Simulation summary

According to r2SCAN meta-GGA, Zr2TiIr3 (space group Immm) has a N(EF) including spin-orbit coupling of 0.33 per eV per atom and an atomisation energy per atom including spin-orbit effects of 6.82 eV per atom.
According to r2SCAN with HSE06 band edges, the v_{O} defect in orthorhombic CaZrO3 (4c site (0.46, 0.25, 0.61)) (remark: further charges may be stable) has an emission linewidth at 300 K for hole capture by the +1 charge state of 0.66 eV.
At the r2SCAN + spin-orbit coupling level, conduction-band electrons in TiSnF6 (space group C2/c) (remark: The electrons are so heavy that they may hop rather than move in bands, which the calculation assumes) shows a thermoelectric power (TEP) at 600 K with doping of 1e+18 per cubic centimetre of -849 μV K⁻¹, a thermoelectric power (TEP) at 600 K with doping of 1e+19 per cubic centimetre of -650 μV K⁻¹, a thermoelectric power (TEP) at 600 K with doping of 1e+20 per cubic centimetre of -452 μV K⁻¹ and a thermoelectric power (TEP) at 600 K with doping of 1e+21 per cubic centimetre of -254 μV K⁻¹.
At the r2SCAN meta-GGA level, Mg_{Al}-v_{Al} in theta-Al2O3 (remark: Mg_Al–v_Al(-4) may not be converged; Mg_Al–v_Al can rearrange into a lower defect; v_Al(-3) may not be converged) shows a binding energy (positive if bound) for (Mg_{Al}–v_{Al})^-4 from Mg_{Al}^-1 + v_{Al}^-3 of -0.92 eV.
At the r2SCAN+rVV10 with dielectric-dependent hybrid r2SCAN band edges level, P-4m2 HgCdTe2(100) [zincblende (110)] on F-43m AgI(110), fit 2 (remark: not checked against measurements) shows a valence band offset Ev(HgCdTe2) − Ev(AgI) of 0.96 eV and a conduction band offset Ec(HgCdTe2) − Ec(AgI) of -1.51 eV.
According to HSE06 hybrid DFT, the F_{Se} defect in W3Se4S2 (space group P-6m2) (2g (0, 0, 0.4)) (remark: further charges may be stable; The perfect crystal gains by a distortion that a defect or a carrier set off in another calculation, so it is probably unstable at 0 K, and these numbers are for the undistorted form) has an ε(+1/0) − Ev of 0.91 eV and an Ec − ε(+1/0) of 0.16 eV.
According to r2SCAN meta-GGA, Ta5Ga3 (space group I4/mcm) has a Ta root mean square displacement (1D RMSD) at 0 K of 0.029 Å and a Ga root mean square displacement (1D RMSD) at 0 K of 0.037 Å.
According to DFT-LDA, Sc3C2 (space group R-3c) has a cell volume per atom of 14.4 Å³/atom.
According to r2SCAN meta-GGA, PdSn (space group Pnma) (-0.8% uniaxial strain along [010]) has a cell volume per atom of 19.5 Å³/atom. As measured, unstrained PdSn (Pnma) has a volume of 18.74 Å³/atom (diffraction).
According to r2SCAN meta-GGA, Rb2SnO2 (space group P212121) has a powder SHG coefficient of 1.56 pm/V, a max. d_SHG (all polarizations parallel) of 2.13 pm/V and a Miller's delta of 0.095 pm/V.
At the r2SCAN+rVV10 level, Ca3In2Br8 (space group C2/m) shows a CBM effective mass of 0.73 m₀.
At the DFT (PBEsol) level, V3Mo (space group P4/mmm) (remark: doubtful) shows a Hill shear modulus of 33.28 GPa, a Hill-averaged Young's modulus of 95.02 GPa, a polycrystalline Poisson's ratio ν (Hill average) of 0.427, a longitudinal sound velocity vl (polycrystalline) of 5.856 km/s, a polycrystalline shear wave velocity of 2.086 km/s and a Debye temperature from elastic constants of 296.3 K.
At the r2SCAN meta-GGA level, Zr2TiO6 (space group P42/mnm) shows a ratio of bulk modulus to shear modulus of 2.10, a longitudinal speed of sound of 8.46 km/s, a transverse sound velocity of 4.56 km/s, a Debye-averaged speed of sound of 5.09 km/s, a Debye characteristic temperature of 662 K and a minimal lattice thermal conductivity (k_min) of 1.9 W/(m·K).
According to HSE06 hybrid DFT, Cu2MnTi3(PO4)6 (space group P1) has a computed single-spin-channel band gap of 2.78 eV.
At the HSE06 hybrid DFT level, SnZn3Se4 (space group R3m) shows a ρ of 5.002 g/cc, an average nearest-neighbor distance of 2.512 Å, a unit-cell edge length a of 4.054 Å, a lattice constant c of 44.14 Å and a mean distance between the tin site and the 4 closest atoms of 2.921 Å.
According to r2SCAN+rVV10 and r2SCAN, Ag2MgGeSe4 (space group I-4) has a centre wavenumber of the strongest Raman band of 204 cm^-1, an area percentage of the strongest Raman peak of 49, a differential Raman cross section per unit volume of the strongest line of 11000 ×10⁻⁹ per cm per sr, a total Raman scattering efficiency of 22000 ×10⁻⁹ per cm per sr and an average ion-clamped dielectric constant of 7.15.
According to r2SCAN + spin-orbit coupling, valence-band holes in YCuS2 (space group P212121) (remark: The undoped crystal's own electrons and holes change the coefficient by 10 μV/K or more up to 10¹⁸ per cm³ at 900 K, and the second set's often at heavier doping and lower temperature too. Those values hang on the gap, and on giving electrons and holes the same relaxation time. r2SCAN usually makes a gap too narrow. HSE06 gives these bands a gap of 2.10 eV) has a thermoelectric power (TEP) at 600 K with doping of 1e+18 per cubic centimetre of 712 μV K⁻¹, a thermoelectric power (TEP) at 600 K with doping of 1e+19 per cubic centimetre of 514 μV K⁻¹, a thermoelectric power (TEP) at 600 K with doping of 1e+20 per cubic centimetre of 320 μV K⁻¹ and a thermoelectric power (TEP) at 600 K with doping of 1e+21 per cubic centimetre of 147 μV K⁻¹.
At the HSE06 hybrid DFT level, F substituting for O at the Pt(110)/β-Ga2O3(100) interface (incorporated dose: 1.89x10^14 at/cm2) (remark: the reference site may not be converged; a lone dopant may differ; an idealized interface; the same calculation in r2SCAN failed its lab check on Si and Ge) shows an E_seg from bulk β-Ga2O3 of -1.58 eV.
According to r2SCAN+rVV10, La6Co2N (space group C2/m) has a bulk modulus K of 27 GPa.
At the r2SCAN+rVV10 level, C13H10F2N2O3 (space group P-1) shows an average QTAIM charge of C of 0.42 e, an average QTAIM charge of H of 0.24 e, an average QTAIM charge of O of -1.25 e, an average QTAIM charge of N of -1.35 e and an average QTAIM charge of F of -0.69 e.
According to r2SCAN+rVV10, the Sn2Te(010) surface (space group Cmcm) has a surface energy σ of 0.19 J/m².
At the PBEsol+DMFT at 600 K with a fixed double counting level, Y3CoAl3 (space group C2/m) shows a DMFT magnetic-ion character of the band-edge states (lesser of the two edge values, 0 if there is no gap or a broad band defines it) of 0.00 %.
According to r2SCAN+rVV10, PtCu3 (space group Pm-3m) has a formation enthalpy of -0.15 eV per atom. Experiment gives PtCu3 (Pm-3m) a formation enthalpy of -43.2 kJ/mol, or -0.112 eV per atom.
According to perturbation theory (r2SCAN), half-Heusler LuPdSb (space group F-43m) (temperature: 300, bands: hse06, carriers: holes, doping: 19) has an electronic relative permittivity εel provided to AMSET of 16.5.